Computed values

MgZn2Se3 (Cmc21) by r2SCAN+D3(BJ) => mean electronic relative permittivity 5.495, long-wavelength refractive index (mean over directions) 2.344
ordered Mg$_{0.5}$Zn$_{0.5}$Se$_{0.25}$Te$_{0.75}$ (Cm, no. 8) by SOGGA (remark: doubtful) => mean electronic relative permittivity 7.011, long-wavelength refractive index (mean over directions) 2.648
Al$_3$GaGeO$_8$ (Cm, no. 8) by DFT (r2SCAN) => mean electronic relative permittivity 3.163, long-wavelength refractive index (mean over directions) 1.778
ordered Cs$_{0.25}$Rb$_{0.75}$I$_2$ (Cm, no. 8) by DFT-PBEsol (remark: doubtful) => mean electronic relative permittivity 6.596, long-wavelength refractive index (mean over directions) 2.568
chalcopyrite AgGaS$_2$ (I$\bar{4}$2d, no. 122), -4.5% (001) biaxial strain by DFT-PBEsol (remark: doubtful) => mean electronic relative permittivity 7.883, long-wavelength refractive index (mean over directions) 2.808; vs experimental value: unstrained AgGaS2 (I-42d): electronic permittivity = 5.7 (optical reflectivity); unstrained AgGaS2 (chalcopyrite, I-42d): refractive index = 2.32
RbHCl$_2$ (I4/mcm, no. 140) by DFT (LDA) => mean electronic relative permittivity 2.552, long-wavelength refractive index (mean over directions) 1.597, birefringence (extraordinary less ordinary index) -0.118
Ca$_2$ThTe$_4$ (Cmmm, no. 65) by DFT-PBEsol => mean electronic relative permittivity 7.443, long-wavelength refractive index (mean over directions) 2.728
ordered Mg$_{0.5}$Cd$_{0.5}$Te$_{0.75}$S$_{0.25}$ (Pm, no. 6) by DFT-PBEsol => mean electronic relative permittivity 6.138, long-wavelength refractive index (mean over directions) 2.478